First-principles data

crystal  space group  system  method  result  experiment
fluorite-type LuH2  -  biaxial ε∥ = +2.25%, (001) plane  GGA-PBEsol  lowest zone-center optical phonon frequency (negative if imaginary) 961.7 1/cm; ab-plane electron-phonon resistivity at 300 K 12.23 μΩ·cm; phonon-limited resistivity along the c axis at 300 K 12.95 μΩ·cm; λe-ph 0.278; electron mean free path at 300 K 11.30 nm  unstrained LuH2 (cubic fluorite, Fm-3m): resistivity 9.3 μΩ cm (295 K, four-probe resistivity)
Lu  P6_3/mmc, No. 194  -  r²SCAN  lowest zone-center optical phonon frequency (negative if imaginary) 67.38 1/cm; ab-plane electron-phonon resistivity at 300 K 73.38 μΩ·cm; phonon-limited resistivity along the c axis at 300 K 31.99 μΩ·cm; λe-ph 0.657; electron mean free path at 300 K 2.289 nm  resistivity 76.6 μΩ cm (in the basal plane, 295 K, handbook value), resistivity 34.7 μΩ cm (along c, 295 K, handbook value), electron–phonon coupling constant 0.31
MgCuBi  F-43m, No. 216  lattice parameters set to MgCuSn values  PET-OMAD-S (machine-learned potential)  lowest zone-center optical phonon frequency (negative if imaginary) 166.8 1/cm  -
A15 Ta3Au  -  -  r²SCAN  lowest zone-center optical phonon frequency (negative if imaginary) 78.45 1/cm  -
GaAlPSb  Pmm2, No. 25  -  TPSS  lowest zone-center optical phonon frequency (negative if imaginary) 59.97 1/cm  -
TiTaN2  P-6m2, No. 187  -  GGA-PBEsol  lowest zone-center optical phonon frequency (negative if imaginary) 182.3 1/cm; ab-plane electron-phonon resistivity at 300 K 31.00 μΩ·cm; phonon-limited resistivity along the c axis at 300 K 13.02 μΩ·cm; λe-ph 0.411; electron mean free path at 300 K 5.889 nm  -
zinc-blende CdS  F-43m  +3% biaxial strain in the (001) plane  GGA-PBEsol  lowest zone-center optical phonon frequency (negative if imaginary) 218.5 1/cm  -
CuS  P6_3/mmc, No. 194  -  LDA  lowest zone-center optical phonon frequency (negative if imaginary) 98.37 1/cm  -
B20 FeSi  -  +0.8% strain applied along the [111] axis  SevenNet-0 (machine-learned potential)  lowest zone-center optical phonon frequency (negative if imaginary) 113.0 1/cm  -
MgSiNi3  Pm-3m  -  LDA  lowest zone-center optical phonon frequency (negative if imaginary) -165.4 1/cm  -
TiSiC  I-4m2, No. 119  -  GGA-PBEsol  lowest zone-center optical phonon frequency (negative if imaginary) -179.8 1/cm  -
HfSnCl8  P2  -  PET-OMat-S+D3(BJ) (machine-learned potential)  lowest zone-center optical phonon frequency (negative if imaginary) 39.61 1/cm  -
wurtzite ZnO  -  at 8 GPa  GGA-PBEsol  lowest zone-center optical phonon frequency (negative if imaginary) 80.78 1/cm; κl,avg (300 K) 40.89 W/m-K; in-plane (⊥ c) lattice thermal conductivity at 300 K 37.35 W/m-K  ZnO (P63mc) at ambient pressure: thermal conductivity 54 W/(m K) (300 K, handbook value); ZnO (wurtzite, P63mc) at ambient pressure: thermal conductivity 60 W/(m K) (in the basal plane)
AlB2-type HfB2  -  at 5 GPa  GGA-PBEsol  lowest zone-center optical phonon frequency (negative if imaginary) 462.6 1/cm; ab-plane electron-phonon resistivity at 300 K 4.099 μΩ·cm; phonon-limited resistivity along the c axis at 300 K 5.095 μΩ·cm; λe-ph 0.118; electron mean free path at 300 K 52.31 nm  HfB2 (P6/mmm) at ambient pressure: resistivity 10 μΩ cm
alpha-Ti  P63/mmc  at 10 GPa  LDA  lowest zone-center optical phonon frequency (negative if imaginary) 94.31 1/cm  -
ZrAgSiAs  P4/nmm, No. 129  -  SevenNet-l3i5 (machine-learned potential)  lowest zone-center optical phonon frequency (negative if imaginary) 54.68 1/cm  -
RhCuAg2  P4/mmm, No. 123  -  GGA-PBEsol  lowest zone-center optical phonon frequency (negative if imaginary) 93.97 1/cm  -
ScYAl2N4  R3m, No. 160  -  PET-MAD-S 1.6 (machine-learned potential)  lowest zone-center optical phonon frequency (negative if imaginary) 140.4 1/cm  -
LiPN2  I-42d  at 20 GPa  GGA-PBEsol  lowest zone-center optical phonon frequency (negative if imaginary) 369.7 1/cm; κl,avg (300 K) 77.24 W/m-K; in-plane (⊥ c) lattice thermal conductivity at 300 K 71.39 W/m-K; average lattice thermal conductivity of the isotopically pure crystal at 300 K 80.39 W/m-K  -
hcp Hf  P63/mmc  -  r²SCAN  lowest zone-center optical phonon frequency (negative if imaginary) 87.64 1/cm  -
Ge3N4  I-43d  -  revPBE+D3(BJ)  lowest zone-center optical phonon frequency (negative if imaginary) 135.1 1/cm  -
CdIn2S4  Fd-3m, No. 227  -  GGA-PBEsol  lowest zone-center optical phonon frequency (negative if imaginary) 46.35 1/cm; κl,avg (300 K) 5.409 W/m-K; average lattice thermal conductivity of the isotopically pure crystal at 300 K 5.426 W/m-K  -
Ti3NbNi2Al6  P2/m, No. 10  -  PET-OMat-S (machine-learned potential)  lowest zone-center optical phonon frequency (negative if imaginary) 80.26 1/cm  -
cubic BAs  F-43m, No. 216  biaxial ε∥ = -3%, (001) plane  GGA-PBEsol  lowest zone-center optical phonon frequency (negative if imaginary) 721.3 1/cm; κl,avg (300 K) 1200 W/m-K; in-plane (⊥ c) lattice thermal conductivity at 300 K 1181 W/m-K; lattice contribution to the c-axis thermal conductivity at 300 K 1238 W/m-K; average lattice thermal conductivity of the isotopically pure crystal at 300 K 1361 W/m-K  unstrained BAs (F-43m): thermal conductivity 1000 W/(m K); unstrained BAs (zincblende, F-43m): thermal conductivity 1180 W/(m K) (single crystal, 298 K, isotopically pure 11B, highest of many spots, time-domain thermoreflectance)
LiGa  Fd-3m, No. 227  biaxial ε∥ = -3%, (001) plane  MACE-MPA-0 (machine-learned potential)  lowest zone-center optical phonon frequency (negative if imaginary) 147.7 1/cm  -
zinc-blende CdTe  F-43m  +1% biaxial strain in the (001) plane  PET-MAD-S 1.6 (machine-learned potential)  lowest zone-center optical phonon frequency (negative if imaginary) 131.6 1/cm  -
cubic Na2S  -  at 8 GPa  GGA-PBEsol  lowest zone-center optical phonon frequency (negative if imaginary) 243.3 1/cm; κl,avg (300 K) 15.53 W/m-K; average lattice thermal conductivity of the isotopically pure crystal at 300 K 15.59 W/m-K  -
NbMn  R-3m  -  GGA-PBE  lowest zone-center optical phonon frequency (negative if imaginary) 146.9 1/cm  -
WP  I4_1md, No. 109  -  BLYP  lowest zone-center optical phonon frequency (negative if imaginary) 96.78 1/cm  -
chalcopyrite CdSiAs2  I-42d  -  AM05  lowest zone-center optical phonon frequency (negative if imaginary) 47.23 1/cm  -
In4TeSe2S  P3m1, No. 156  -  PET-MAD-S 1.6+D3(BJ) (machine-learned potential)  lowest zone-center optical phonon frequency (negative if imaginary) 19.42 1/cm  -
TaVC2  P-6m2, No. 187  -  GGA-PBEsol  lowest zone-center optical phonon frequency (negative if imaginary) 259.8 1/cm  -